tetragonal YLF(001), 10.7 Å thick
functional: HSE06
computed lowest direct bandgap: 9.067 eV
measured: bulk LiYF4 (I41/a): optical gap 10.7 eV (single crystal, reflection spectra)

TlInSeCl<sub>6</sub> [I-4], -0.8% axial strain in the [001] direction
functional: DD-RSH-CAM
computed lowest direct bandgap: 3.792 eV

In<sub>7</sub>As<sub>4</sub>Sb<sub>3</sub> [R3]
functional: PBEsol0
computed lowest direct bandgap: 1.029 eV

monoclinic zirconia
functional: PBE0
computed lowest direct bandgap: 6.024 eV
measured: smallest direct gap 5.3 eV (monoclinic, electron energy loss spectroscopy)

C<sub>8</sub>H<sub>4</sub>N<sub>2</sub>S<sub>2</sub> [P2<sub>1</sub>/c]
functional: r2SCAN+rVV10
computed lowest direct bandgap: 3.044 eV

lithium indium telluride (LiInTe<sub>2</sub>) [P-3m1]
functional: r2SCAN+SOC
computed lowest direct bandgap: 1.136 eV
measured: LiInTe2 (chalcopyrite, I-42d): band gap 1.46 eV

magnesium germanium nitride (MgGeN<sub>2</sub>) [R-3m]
functional: r2SCAN0
computed lowest direct bandgap: 5.365 eV
measured: MgGeN2 (Pna21): band gap 4.28 eV (film, optical transmittance)

Mg2SnGeP4 [I-4]
functional: LDA
computed lowest direct bandgap: 1.367 eV

MgLuNO [P4/mmm], on the lattice of MgScNO
functional: HSE06
computed lowest direct bandgap: 1.580 eV

Na<sub>2</sub>Se<sub>5</sub> [C2/m]
functional: LDA
computed lowest direct bandgap: 0.665 eV

ordered In<sub>0.5</sub>Ga<sub>0.5</sub>Te [P3m1]
functional: HSE06+D3
computed lowest direct bandgap: 1.019 eV

γ-TaNO, -1.5% axial strain in the [001] direction
functional: HSE06
computed lowest direct bandgap: 3.624 eV
measured: unstrained TaNO (C2/m): smallest direct gap 2.59 eV (powder, optical)

Pb<sub>4</sub>AgAuO<sub>6</sub> [Cmcm], under 20 GPa
functional: SCAN
computed lowest direct bandgap: 0.616 eV